DFT results

| Formula | Symmetry | System | Functional | Remark | Result | experiment |
|---|---|---|---|---|---|---|
| NaCoS2 | #166 | - | r2SCAN | - | formation energy -0.83 eV/atom | - |
| ordered SnSb0.5As0.5 | #123 | - | PBEsol | doubtful | elastic Debye temperature 231.0 K | - |
| Ti2Li | I4/mmm | - | PBEsol | - | resistivity times mean free path, ρλ (in the basal plane) 14.60 10⁻¹⁶ Ω m²; resistivity times mean free path, ρλ (along c) 13.82 10⁻¹⁶ Ω m² | - |
| tin dioxide (SnO2) | #164 | - | HSE06 | - | calculated least direct gap 3.45 eV | SnO2 (P42/mnm): band gap 3.6 eV (0 K) |
| BaAl3 | #63 | - | r2SCAN | - | formation energy -0.26 eV/atom | - |
| nickel(II) sulfide (NiS) | #131 | - | r2SCAN | - | volume 15.6 Å³/atom | NiS (R3m): volume 14.02 Å³/atom (diffraction) |
| Sr2BC2N2(CN) | #5 | - | r2SCAN | - | magnetic moment 0.00 μB/atom | - |
| CaPd5 | #191 | - | r2SCAN | - | volume 17.9 Å³/atom | volume 16.15 Å³/atom (diffraction) |
| Mn5Co8Ge3 | #221 | - | r2SCAN | - | density 8.71 g/cm³; cohesive energy 4.33 eV/atom; states at Fermi level 0.35 per eV per atom | - |
| rock-salt tantalum carbide | - | - | r2SCAN | - | volume 11.1 Å³/atom | volume 11.04 Å³/atom (diffraction) |
| K4BrCl3 | Pm-3m | - | HSE06 | doubtful: it includes the strain energy of another functional's geometry | energy of mixing from KCl and KBr in the Fm-3m structure 7.673 meV/atom | - |
| Yb2InTaO6 | #146 | - | r2SCAN+U | - | formation energy -3.00 eV/atom | - |
| gray tin (tin) | - | +1.5% equibiaxial strain in (001) | PBE | - | volume 37.5 Å³/atom | unstrained Sn (Fd-3m): volume 34.19 Å³/atom (diffraction) |
| VF2 | P-31m | - | r2SCAN+rVV10 | the magnetic order is undecided | magnetic moment 0.33 μB/atom | - |
| AuCu3-type YIn3 | #221 | - | PBEsol | - | bulk modulus 63 GPa | - |
| Na7(CO3)2F3 | #174 | - | DD-r2SCANH | - | calculated band gap 8.91 eV | - |